Simulation summary

HSE12s run on monoclinic Ba2V2O7 (barium vanadium oxide) [C2/m], (110) surface, thickness t = 6.2 Å finished: surface electron affinity (EA) = 1.56 eV
r2SCAN run on monoclinic intermetallic Sc8Ni2Ir [C2/m] finished: ⟨q_Bader⟩(Sc) = 1.26 e, ⟨q_Bader⟩(Ni) = -3.10 e, ⟨q_Bader⟩(Ir) = -3.91 e
r2SCAN run on BiRhSe [P213] finished: B_0 = 112 GPa
r2SCAN+rVV10 run on monoclinic Y5BiSe4 (yttrium bismuth selenide) [C2/m] finished: Se 4p-band center vs. E_F (occupied states) = -5.26 eV
HSE06 run on rhombohedral perovskite AlLaO3, vacancy on the La sublattice (V_La) finished: total magnetic moment in charge state +2 = 5 μ_B, total magnetic moment in charge state +1 = 4 μ_B, total magnetic moment in charge state -1 = 2 μ_B, total magnetic moment in charge state -2 = 1 μ_B, total magnetic moment in charge state -3 = 0 μ_B
r2SCAN+rVV10 with HSE06 band edges run on MgMoN2 (10-12) on a PbS (100) substrate finished: barrier height for holes going from MgMoN2 to PbS = 0.717 eV, barrier height for electrons going from PbS to MgMoN2 = 1.55 eV
r2SCAN+rVV10 with HSE06 band edges run on rock-salt SrS [Fm-3m], N on S's site finished: (2+/+) thermodynamic transition level above the valence band edge = 0.61 eV, (2+/+) thermodynamic transition level below the conduction band edge = 2.84 eV, (+/0) thermodynamic transition level above the valence band edge = 0.73 eV, (+/0) thermodynamic transition level below the conduction band edge = 2.72 eV, (0/-) thermodynamic transition level above the valence band edge = 1.84 eV, (0/-) thermodynamic transition level below the conduction band edge = 1.61 eV
PBEsol run on trigonal Ca5MgTe6 (calcium magnesium telluride) [P31m] finished: B_0 = 32 GPa
r2SCAN run on tetragonal La2RhPd3Ge4 (lanthanum rhodium palladium germanide) [P-4m2] finished: product of resistivity and electron mean free path along the least favourable axis = 53.6 ×10⁻¹⁶ Ω m²
PET-OMAD-S (machine-learned potential) run on TaV3Nb2Ru2 [Fmmm] finished: V/N = 14.7 Å³/atom
HSE06 run on orthorhombic LiSrSb (lithium strontium antimonide) [Pnma] finished: ΔE_f = -1.09 eV atom⁻¹
r2SCAN run on orthorhombic SrAl4O7 (strontium aluminum oxide) [Pmn2_1], (100) surface, outermost layer SrO, subsurface Al and, on the other side, outermost layer Al, subsurface 2 O finished: surface energy γ̄ (mean of top and bottom surfaces) = 1.38 J/m², height of occupied surface states above the valence-band maximum (VBM) = 1.20 eV, average isotropic surface stress (positive = tensile) = -0.7 N/m
r2SCAN+rVV10 run on N2S3O [Cc], at 2 GPa finished: theoretical direct band gap = 2.365 eV
r2SCAN0 run on rhombohedral Ba4ZrO6 (barium zirconium oxide) [R-3c] (remark: without LO-TO splitting) finished: highest Γ-point phonon frequency = 596 cm-1
HSE06 run on LaYSc2O6 [Pmn21], neutral Sc-on-Y antisite, 40-atom cell finished: average outward movement of the atoms coordinating the defect site = -0.098 Å, greatest distance moved by any host atom = 0.171 Å
PBEsol run on orthorhombic CsNpCuS3 (cesium neptunium copper sulfide) [Cmcm], +3% [010] uniaxial strain finished: V/N = 25.4 Å³/atom [observed: unstrained CsNpCuS3 (Cmcm): volume 25.55 Å³/atom (100 K, diffraction)]
r2SCAN+rVV10 run on tetragonal Sr2CaZnN (strontium calcium zinc nitride) [P4/mmm] finished: total magnetic moment per atom = 0.00 Bohr magnetons per atom
HSE06@PBE run on orthorhombic ZrGeO4 [Cmmm] finished: theoretical direct band gap = 3.211 eV
r2SCAN run on ScB2 on AlGaN2(0001) finished: interfacial energy per unit area (γ_int) = -0.98 J/m²
r2SCAN run on SrMg3Pd2 [P6/mmm] finished: real dielectric function ε_1(633 nm) = -12, imaginary part of the dielectric constant at a wavelength of 633 nm = 6.7
r2SCAN+rVV10 run on monoclinic YSnTe3 (yttrium tin telluride) [C2/m] finished: main component V_zz of the EFG tensor at Y = -3.03 ×10²¹ V/m², EFG asymmetry (Y) = 0.10, main component V_zz of the EFG tensor at Sn = -13.9 ×10²¹ V/m², EFG asymmetry (Sn) = 0.02
r2SCAN+rVV10 run on monoclinic CsBi5S8 (cesium bismuth sulfide) [C2/m] finished: B_0 = 35 GPa
HSE06 run on cubic Ga4SbAs3(100) [P-43m], outermost layer a half layer of As, subsurface 2 Ga, from the bulk band edges finished: surface ionization potential (IP) = 5.19 eV
r2SCAN+rVV10 run on monoclinic Na2TlNp3Te6 (sodium thallium neptunium telluride) [C2/m] finished: n-type DOS effective mass = 0.97 m0, 300 K effective density of conduction-band states N_C = 2.4e+19 cm^-3, splitting between the lowest CB and the next like-spin CB = 0.02 eV, hole effective mass = 0.56 m0, valence band DOS mass = 0.84 m0, hole effective density of states (Nv) at 300 K = 1.9e+19 cm^-3
PBEsol run on trigonal ZrHfCS [P-3m1], S-site Br (Br_S), on 1 of 8 sublattice sites finished: N(E) within ~0.4 eV of E_F = 0.246 states/eV per atom
r2SCAN with HSE06 band edges run on tilasite (CaMgAsO4F), vacancy on the Ca sublattice (V_Ca) finished: emission bandwidth at 300 K for electron capture by a center of charge -1 = 0.80 eV
r2SCAN run on Y4ZnGa3 [Imm2] finished: Y 4d electron count per atom (filled states) = 2.0, Y 4d-band center vs. E_F (occupied states) = -1.57 eV, Zn 3d electron count per atom (filled states) = 9.9, Zn 3d-band center vs. E_F (occupied states) = -7.13 eV, Ga 4s electron count per atom (filled states) = 1.1, Ga 4s-band center vs. E_F (occupied states) = -6.23 eV
r2SCAN+rVV10 run on orthorhombic K2TiP2 (potassium titanium phosphide) [Ibam] finished: K 3p electron count per atom (filled states) = 6.0, DOS-weighted average of E − E_VBM over occupied K 3p states = -14.47 eV, Ti 3d electron count per atom (filled states) = 2.7, DOS-weighted average of E − E_VBM over occupied Ti 3d states = -1.93 eV, P 3p electron count per atom (filled states) = 4.3, DOS-weighted average of E − E_VBM over occupied P 3p states = -1.83 eV
r2SCAN+rVV10 run on Rb2MgSb4O12 [R-3] finished: V/N = 13.9 Å³/atom
r2SCAN+rVV10 run on monoclinic C10H14O3S2 [P2_1] finished: n-type DOS effective mass = 7.7 m0, 300 K effective density of conduction-band states N_C = 5.4e+20 cm^-3, energy of the next conduction band above the lowest one = 0.00 eV, hole effective mass = 3.8 m0, valence band DOS mass = 4.0 m0, hole effective density of states (Nv) at 300 K = 2e+20 cm^-3
r2SCAN+rVV10 run on P-6m2 NbN(10-10) on P63/mmc Ru2B3(10-12) finished: W_sep = 2.81 J/m², minimum distance across the interface d_min = 1.45 Å, ΔΦ (NbN relative to Ru2B3) = 0.22 eV
r2SCAN+rVV10 run on CaLaCo [C2/m] finished: intraband plasma frequency = 1.82 eV, Fermi velocity v_F (rms) = 2.22 ×10⁵ m/s, ρλ = 35.9 ×10⁻¹⁶ Ω m², smallest principal plasma frequency = 1.38 eV, largest principal plasma frequency = 2.16 eV, ρλ along the most favorable axis = 26.0 ×10⁻¹⁶ Ω m²